Computed values

B1 CaS was studied in r2SCAN meta-GGA, where its calculated band gap equals 2.84 eV. When CaS (Fm-3m) is measured, the band gap is 4.5 eV.